Task: give the experimental result for AlN (P63mc, for ¹⁴N, by nuclear magnetic resonance, on a single crystal, for N).
Answer: quadrupole coupling 0.00819 MHz